Computed values

YTi2O5 in Pmmn by r2SCAN -> average volume per atom 13 Å³ per atom
CoNiGeSi3 in R3m, rhombohedral, under uniaxial strain of +0.8% in the [0001] direction by vdW-DF-C09 -> average volume per atom 14 Å³ per atom
MgAl2O4 spinel in Fd-3m, -3% uniaxial strain along [111] by PBEsol -> average volume per atom 9 Å³ per atom [expt.: unstrained MgAl2O4 (Fd-3m): volume = 9.45 Å³/atom (diffraction)]
double perovskite Mn2FeReO6 by r2SCAN+U -> average volume per atom 11 Å³ per atom
ZrRh3Au2 in R3m, rhombohedral by r2SCAN -> average volume per atom 16 Å³ per atom
NiAg2Zn3 in P4/mmm, tetragonal by r2SCAN -> average volume per atom 14 Å³ per atom
CaLaPd4Ge2 in P-6m2, hexagonal by r2SCAN -> average volume per atom 20 Å³ per atom
Ni2AgCu5 in Pmm2, orthorhombic by PBEsol -> average volume per atom 12 Å³ per atom